Simulation summary

Tl2CdSnSe4 (thallium cadmium tin selenide) (I-42m)
functional: MS2
formation energy: -0.44 eV/atom

Na4Ac3NpS8 (R-3m)
functional: r²SCAN+rVV10
formation energy: -2.04 eV/atom

HfTaB4 (hafnium tantalum boride) (P6/mmm)
functional: hybrid DFT (HSE06)
remark: doubtful: it includes the strain energy of another functional's geometry
formation energy: -0.93 eV/atom

MnCo3 intermetallic (Pm-3m)
functional: DFT (r2SCAN)
formation energy: 0.03 eV/atom

ZnIn2SeTe3 (I-4), random solid solution
functional: r²SCAN+rVV10
formation energy: -0.53 eV/atom

Ba8Ti3Nb4O24 (barium titanium niobium oxide) (P3m1)
functional: DFT (r2SCAN)
formation energy: -3.27 eV/atom

Zr6Si2Al (P-62m)
functional: DFT-PBEsol
formation energy: -0.57 eV/atom

Rb4Hg2O (C2/m)
functional: DFT (r2SCAN)
formation energy: -0.56 eV/atom

phosphorus oxynitride (I2_12_12_1)
functional: r²SCAN+rVV10
formation energy: -1.32 eV/atom
experimental value: PON (alloy, I-42d): formation enthalpy -371.7 kJ/mol (298 K, high-temperature solution calorimetry in sodium molybdate melt)

ScIr2In intermetallic (Fm-3m)
functional: DFT (LDA)
formation energy: -0.64 eV/atom

NbPt2Al3 intermetallic (P4/mmm)
functional: DFT (r2SCAN)
formation energy: -0.79 eV/atom

YCo2Ni2Sn intermetallic (Cmmm)
functional: PET-OMat-S (machine-learned potential)
formation energy: -0.23 eV/atom